First-principles data

Within DFT-r2SCAN, Ga₂Pd₄La₂Ca (C2/m) is found to have a volume of 22.0 Å³ per atom. ZnSrS₂ (Pca2₁) was studied in DFT-r2SCAN, where its volume equals 24.0 Å³ per atom. NaHTe (P21/m) was studied in DFT-r2SCAN, where its volume equals 24.1 Å³ per atom. Within DFT-r2SCAN, FeYLa₂Sr (P4/mmm) is found to have a volume of 35.4 Å³ per atom. AuNi₂La₂ (Cmmm) was studied in DFT-r2SCAN, where its volume equals 21.4 Å³ per atom. Within DFT-r2SCAN, InGaZnO4 (R3m) (+1% biaxial strain in the (0001) plane) is found to have a volume of 11.8 Å³ per atom. PuCaNa₂Br₈ (P2/m) was studied in r²SCAN+U, where its volume equals 33.4 Å³ per atom. K₂Fr₄ICl₅ (P-3m1) was studied in DFT-PBEsol, where its volume equals 41.1 Å³ per atom. Within DFT-PBEsol, Ba₂SeS₂ (Cmc2₁) is found to have a volume of 28.9 Å³ per atom. Within DFT-r2SCAN, AlRu₅Ta₄ (P4/mmm) is found to have a volume of 15.3 Å³ per atom. CrMoRu6 (P-6m2) (+2% uniaxial strain along [11-20]) was studied in MACE-MPA-0 (machine-learned potential), where its volume equals 14.2 Å³ per atom. rock salt CdTe (Fm-3m) (-0.75% (111) biaxial strain) was studied in PET-MAD-S 1.6 (machine-learned potential), where its volume equals 28.0 Å³ per atom. When unstrained CdTe (F-43m) is measured, the volume is 34.01 Å³/atom (diffraction).